hybrid DFT (HSE06) gives Ca3Si2P4 (space group P21/c) an ε_∞ of 8.07, an optical refractive index of 2.84, a refractive index anisotropy (Δn) of 0.182, a normal-incidence reflectivity from ε_∞ of 0.230 and an optical polarizability of 33.0 Å³ per formula unit.

r2SCAN+U gives CoCu₂O₃ (space group Pmmn, No. 59) (at 300 K) a median group velocity of heat-carrying phonons along the direction of highest thermal conductivity of 2.7 km s⁻¹ and a median τ of heat-carrying phonons along the κ_max direction of 6.6 ps.

r2SCAN+rVV10 predicts that Cs2YbBrCl3 (space group I4mm) has a formation enthalpy of -2.45 eV atom⁻¹.

hybrid DFT (HSE06) gives O₇P₂VZn (space group P1̄, No. 2) a largest magnitude of the magnetisation integrated over one V-centred atomic sphere of 2.25 Bohr magnetons.

r2SCAN+rVV10 gives Ba₂GeTe₃ (space group C2/c, No. 15) a mean atoms-in-molecules (AIM) basin volume for Ba of 29.4 Å^3, a mean atoms-in-molecules (AIM) basin volume for Ge of 24.6 Å^3 and a mean atoms-in-molecules (AIM) basin volume for Te of 49.6 Å^3.

r2SCAN+SOC predicts that ZnTe (space group P6422) (remark: The undoped crystal's own electrons and holes change the coefficient by 10 μV/K or more up to 10¹⁸ per cm³ at 900 K, and the second set's often at heavier doping and lower temperature too. Those values hang on the gap, and on giving electrons and holes the same relaxation time. r2SCAN usually makes a gap too narrow. HSE06 gives these bands a gap of 1.28 eV) has a Seebeck coefficient α at 600 K without doping of -192 μV/K and a Seebeck coefficient α at 900 K without doping of -150 μV/K.

DFT (r2SCAN) gives AsGaHNa (space group P3m1, No. 156) a V/N of 18.4 Å³/atom.

DFT (r2SCAN) gives MoV₁₀ (space group C2/m, No. 12) a mean atoms-in-molecules (AIM) basin volume for V of 13.0 Å^3 and a mean atoms-in-molecules (AIM) basin volume for Mo of 19.4 Å^3.

r2SCAN+rVV10 predicts that ScTiSb (space group I4/mmm) has a formation enthalpy of -0.82 eV atom⁻¹.

DFT (r2SCAN) predicts that H₂O₂Sr (space group Pnma, No. 62) has a formation enthalpy of -1.97 eV atom⁻¹. Experimentally, it has a formation enthalpy of -959 kJ/mol (298 K).

DFT (r2SCAN) predicts that GeO₃Zn (space group R32, No. 155) (on the lattice of NiGeO3) has an average nearest-neighbour interatomic distance of 1.905 Å and an average distance from the Zn site to its 6 nearest neighbors of 2.091 Å.

hybrid DFT (HSE06) gives F₁₂RbTl₂V₃ (space group R3̄m, No. 166) a calculated band-gap energy of 3.15 eV.

r2SCAN+rVV10 with HSE06 band edges predicts that 1L-Sb₂Te₃/1L-SnS₂ (remark: unreliable, as it has next to no gap) has a band offset CBM(Sb₂Te₃) − CBM(SnS₂) of 0.279 eV.

r2SCAN+U predicts that INaNi₂O₆ (space group R3, No. 146) has a magnitude of the Ni spin magnetic moment with spin-orbit coupling of 1.68 Bohr magnetons.

DFT (r2SCAN) predicts that AsNNiNp (space group P4/nmm, No. 129) has an electronic density of states at the Fermi level N(E_F) of 0.68 per eV per atom.

r2SCAN+U gives AcNiTcO6 (space group P312) an occupation n_4d per Tc atom of 4.1, a normalized first moment of the occupied Tc 4d projected density of states about the VBM of -5.54 eV, an occupation n_2p per O atom of 4.8 and a normalized first moment of the occupied O 2p projected density of states about the VBM of -3.02 eV.

hybrid DFT (HSE06) predicts that a F_Te center in BaSc₂Te₄ (space group Pnma, No. 62) (site 4c at 0.09 0.25 0.57) has a (+/0) thermodynamic transition level above the valence band edge of 1.02 eV and a (+/0) thermodynamic transition level below the conduction band edge of 0.02 eV.

r2SCAN+rVV10 gives Pd3RhSe8 (space group R-3m) an imaginary part of the interband dielectric function at 3 eV of 14 and an imaginary part of the interband dielectric function at 5 eV of 4.2.

DFT (r2SCAN) predicts that BiO₂Tl (space group I4̄, No. 82) has a net magnetic moment μ of 0.00 Bohr magnetons per atom.

r2SCANh predicts that N₄Th₃ (space group R3̄m, No. 166) has a formation enthalpy of -1.87 eV atom⁻¹. Experimentally, it has a formation enthalpy of -1315 kJ/mol (298.15 K, National Bureau of Standards evaluation of thermochemical measurements).

perturbation theory (r2SCAN) predicts that CdCuGaS₃ (space group Cc, No. 9) (temperature: 600, bands: hse06, carriers: holes, doping: 19) has an optical dielectric constant (AMSET input) of 7.0.

DFT (r2SCAN) predicts that Pd7SnTe2 (space group I4/mmm) has an occupation n_4d per Pd atom of 9.3, an occupied Pd 4d band centre relative to E_F of -3.04 eV, an occupation n_5s per Sn atom of 1.4, an occupied Sn 5s band centre relative to E_F of -8.18 eV, an occupation n_5p per Sn atom of 2.5 and an occupied Sn 5p band centre relative to E_F of -4.19 eV.

DFT (r2SCAN) gives CoInZr₃ (space group C2/m, No. 12) a net magnetic moment μ of 0.00 Bohr magnetons per atom.

r2SCAN with HSE06 band edges gives a V_S center in Ca₅S₆Sr (space group C2/m, No. 12) (site 8j at 0.24 0.33 0.75, in the growth that favours it most) (remark: further charges may be stable) an energy of defect formation with the Fermi level at the gap centre of -0.71 eV.